crystal, space group, system, functional, remark, result, experiment
HfCo4Ga, F-43m, -, r2SCAN, -, Im ε_inter at ħω = 0.5 eV 52; Im ε_inter at ħω = 0.75 eV 45; Im ε_inter at ħω = 1 eV 46; Im ε_inter at ħω = 1.25 eV 39; Im ε_inter at ħω = 1.5 eV 35; Im ε_inter at ħω = 2 eV 31, -
La(HSO4)3, P6_3, -, r2SCAN, -, average QTAIM charge of La 2.42 e; average QTAIM charge of H 0.65 e; average QTAIM charge of S 4.08 e; average QTAIM charge of O -1.38 e, -
LaAlO3, P63/mmc, -, PBEsol, -, "lowest zone-center optical phonon frequency (negative if imaginary) 63.56 cm^-1; average high-frequency dielectric constant 4.096; n_avg (long-wavelength limit, mean over directions) 2.024; birefringence n∥ − n⊥ relative to the optic axis -0.049", "LaAlO3 (R-3c): refractive index = 2 (at 1240 nm, spectroscopic ellipsometry); LaAlO3 (perovskite, R-3c): electronic permittivity = 4.51 (single crystal, FTIR reflectivity with factorized TO-LO fit)"
Ag3VS4, Pmn2_1, -, HSE06 with spin–orbit coupling, -, intrinsic Saa(900 K) 701 μV K⁻¹; Seebeck coefficient along b at zero doping and T = 900 K 539 μV K⁻¹; Seebeck coefficient Sc of the undoped material at 900 K 21 μV K⁻¹, -
Ca3Pb(CO3)4, R32, -, r2SCAN, -, ΔE(VB1–VB2) 0.20 eV, -
Ag2CdSnS4, I-42m, -, HSE06 with spin–orbit coupling, -, intrinsic Saa(900 K) -485 μV K⁻¹; Seebeck coefficient Sc of the undoped material at 900 K -500 μV K⁻¹, -
aluminum nitride, -, hydrogen-calcium pair (H(i)–Ca(Al)), HSE06, -, pairing energy (> 0 is attractive) for Fermi energy at the valence band edge 0.63 eV; pairing energy (> 0 is attractive) for Fermi energy at mid-gap 1.63 eV; pairing energy (> 0 is attractive) for Fermi energy at the conduction band edge -0.25 eV; pairing energy (> 0 is attractive) for neutral pair from neutral constituents 4.68 eV, -
ordered W0.5Mo0.5S2, P-3m1, "tungsten-on-molybdenum antisite (W(Mo)), in the growth that favours it most", r2SCAN+rVV10 with HSE06 band edges, -, formation energy in the 0 charge state with the Fermi level at the valence band maximum 0.03 eV, -
Y2FeZnC, P4/mmm, -, HSE12s, -, elastic modulus C33 365.3 GPa; elastic modulus C44 50.95 GPa; Poisson's ratio (Hill) 0.235; longitudinal sound velocity vl (polycrystalline) 5.898 km s⁻¹; transverse elastic wave velocity in the polycrystal 3.472 km s⁻¹; Debye temperature from elastic constants 439.3 K, -
HgCdGeSe4, I-4, -, r2SCAN+rVV10 shifted to the HSE06 gap, -, ordinary refractive index at 589 nm 3.20; refractive index for 589 nm light polarised parallel to the c-axis 3.18, -
AuSiTe, C2/m, -, r2SCAN+rVV10, -, C46 5.5 GPa, -
Cu3Au-type PtNi3, -, +1.5% biaxial strain in the (001) plane, r2SCAN+SOC, -, average DOS within approximately ±0.2 eV of the Fermi level 1.278 states/eV per atom; largest single-site spin moment (m_max) 0.848 μ_B; maximum magnitude of the site-projected orbital moment 0.103 μ_B, -
C3H9ClSi, P2_1/m, +3% biaxial strain in the (100) plane, HSE06+D3, -, me* 0.55 m0, -
ordered WSe0.5S1.5, Pm, "selenium interstitial (Se(i)), in the growth that favours it most", r2SCAN+rVV10 with HSE06 band edges, further charges may be stable, formation energy in the 0 charge state with the Fermi level at the valence band maximum 3.50 eV, -
ordered GeTe0.25Se0.75, R3m, -, r2SCAN+rVV10, "may be too low, without LO-TO splitting", highest phonon frequency ω_max 212 cm^-1, -
kesterite Ag₂ZnSiSe₄, -, "Sm replacing Ag, site 2c at 0 0.5 0.25, in the growth that favours it most", r2SCAN with HSE06 band edges, -, formation energy in the +2 charge state with the Fermi level at the valence band maximum 0.22 eV; formation energy in the 0 charge state with the Fermi level at the valence band maximum 3.56 eV, -